a β-TeO3(0001)/hexagonal BN(0001) stack was studied in r2SCAN+rVV10 with HSE06 band edges, where its valence offset (film less substrate) equals -2.39 eV and its conduction offset (film less substrate) equals -4.76 eV.
PtRh2Ni (No. 139) was studied in DFT-r2SCAN, where its magnetisation equals 0.50 T and its spin polarisation at Fermi level equals -11 %.
Within r2SCAN with HSE06 band edges, the a-ZrO2/BaSb interface (remark: a learned potential made the glass; doubtful) is found to have a hole barrier of 4.33 eV.
PbGe2Se3 (No. 63) was studied in DFT-r2SCAN (remark: doubtful: the cell and its end members may not have kept one structure), where its energy of mixing from PbSe and GeSe in the P63/mmc structure equals 21.10 meV/atom.
Within r2SCAN+DMFT at 600 K with a fixed double counting, Pd4Ni2Te (No. 123) (double counting: fixed, bands: r2scan, kelvin: 600) is found to have a magnetic ions' share of the states at the poorer edge of the gap by DMFT, taken as 0 if there is no gap or a wide band sets it of 0.00 %.
GaPtNiSc (No. 187) was studied in DFT-r2SCAN, where its interband ε2 (0.5 eV) equals 92, its interband ε2 (0.75 eV) equals 44, its interband ε2 (1 eV) equals 24, its interband ε2 (1.25 eV) equals 21, its interband ε2 (1.5 eV) equals 20 and its interband ε2 (2 eV) equals 14.
zircon-type ScPO4 (I41/amd) was studied in AM05, where its calculated band gap equals 4.62 eV. Experiment gives it a band gap of 7.2 eV.
orthorhombic RhF6 was studied in r2SCAN+rVV10, where its energy above hull equals 0.0 meV/atom, its cohesive energy equals 3.04 eV/atom and its density equals 4.00 g/cm³. As measured, RhF6 (phase not stated) has a density of 3.13 g/cm³ (293 K).
Within mTASK, C6H4ClNO (No. 4) (biaxial ε∥ = -1%, (100) plane) (remark: doubtful) is found to have an electron effective mass of 4.53 electron masses.
A neutral Sn monovacancy in ordered HgSn0.5Si0.5As2 (No. 82) (Sn-rich conditions) was studied in r2SCAN+rVV10, where its unrelaxed formation energy equals 3.90 eV and its change of net moment equals 0.0 μB.
CrNa2F4 (No. 14) was studied in r2SCAN+U, where its hole mass (at 4° from a) equals 6.3 m_e and its hole mass (at 4° from the normal to the ab plane) equals 22 m_e.
Ti3Mn2O8 (No. 12) was studied in DFT-PBEsol (remark: not the ground state), where its volume equals 11.0 Å³ per atom.
Within DFT-r2SCAN, Mn21V2C6 (No. 1) is found to have a mean Bader charge (V) of 0.86 e, a mean Bader charge (Mn) of 0.35 e and a mean Bader charge (C) of -1.52 e.
Ti2N (No. 166) was studied in HISS (remark: without LO-TO splitting), where its highest zone-center phonon equals 645 cm⁻¹.
C12H12N2O8U (No. 2) was studied in r2SCAN+rVV10, where its energy above hull equals 179 meV/atom, its cohesive energy equals 5.26 eV/atom, its density equals 2.69 g/cm³ and its formation energy with spin-orbit coupling equals -0.718 eV/atom.
Within DFT-r2SCAN, VNiPt4 (Cmmm) is found to have a quadrupole coupling size (Ni) of 8.84 MHz and a highest NQR line (Ni) of 4.44 MHz.
TlFe2Se2 (No. 139) was studied in DFT-HSE06, where its largest spin moment on one atom equals 3.186 μB.
Cr3TlS5 (No. 12) (600 K) was studied in DFT-r2SCAN, where its median free path (heat carriers) equals 3.7 nm, its median speed (heat carriers) equals 2.1 km/s and its median lifetime (heat carriers) equals 1.8 ps.
Within DFT-r2SCAN, the (011) UPt3Rb2S6 surface (No. 69) (2 S termination above RbS, from the bulk band edges) is found to have a surface electron affinity of 4.33 eV.
ordered InAs0.75Sb0.25 (No. 156) was studied in DFT-r2SCAN, where its calculated band gap equals 0.00 eV.
C14H24Cl2N4O10 (No. 2) was studied in r2SCAN+rVV10, where its mean Bader charge (C) equals 0.22 e, its mean Bader charge (H) equals 0.25 e, its mean Bader charge (O) equals -1.09 e, its mean Bader charge (N) equals -1.23 e and its mean Bader charge (Cl) equals 3.31 e.
Within DFT-PBEsol, Al4PtCo2 (No. 44) is found to have a formation energy of -0.41 eV per atom.
Within r2SCANh, ScAgSe2 (No. 122) (constrained to the AgInSe2 lattice) is found to have a calculated smallest direct gap of 2.894 eV.
Within DFT-r2SCAN, InRh5Ca2Si2 (No. 127) is found to have an interband ε2 (0.5 eV) of 44, an interband ε2 (0.75 eV) of 27, an interband ε2 (1 eV) of 36, an interband ε2 (1.25 eV) of 27, an interband ε2 (1.5 eV) of 21 and an interband ε2 (2 eV) of 19.
Pb8Pd8CoNbZr7 (No. 160) was studied in DFT-r2SCAN (remark: the magnetic order is undecided), where its largest atomic moment equals 1.84 μB, its magnetisation equals 0.04 T, its size of the spin polarisation at Fermi level equals 2 % and its lead of parallel spins over the best other order equals -0.8 meV per magnetic atom.
Within r2SCAN+rVV10 with HSE06 band edges, an O interstitial in PdGeO4 (No. 12) is found to have an emission width at 300 K (electron capture at charge +1) of 0.55 eV.
Within optB86b-vdW, SnPbS2 (No. 38) is found to have an electron effective mass of 0.21 electron masses.
Ca4GeSe5 (No. 79) was studied in r2SCAN+rVV10, where its rms displacement along one axis at 298 K (Ca) equals 0.099 Å, its rms displacement along one axis at 298 K (Ge) equals 0.137 Å and its rms displacement along one axis at 298 K (Se) equals 0.097 Å.
Within r2SCAN+U and HSE06, V5La4Si4O22 (No. 2) is found to have a highest polar longitudinal frequency of 1179 cm-1.
rock-salt PbSe (No. 225) was studied in r2SCAN+rVV10, where its density equals 8.21 g/cm³, its energy above competing phases equals -358 meV/atom and its cohesive energy equals 3.57 eV/atom. In the lab, it shows a density of 8.1 g/cm³ (clausthalite, cubic, single crystal) and a cohesive energy of 523 kJ/mol (heats of formation).
MoTa2O8 (No. 35) (under an applied pressure of 5 GPa) was studied in optB88-vdW, where its calculated band gap equals 1.04 eV.
Holes in SnMgF6 (No. 148) was studied in HSE06 with spin–orbit coupling (remark: The holes are so heavy that they may hop rather than move in bands, which the calculation assumes), where its highest power factor over relaxation time (300 K) equals 18 ×10¹⁰ W/(m K² s), its highest power factor over relaxation time (600 K) equals 19 ×10¹⁰ W/(m K² s) and its highest power factor over relaxation time (900 K) equals 17 ×10¹⁰ W/(m K² s).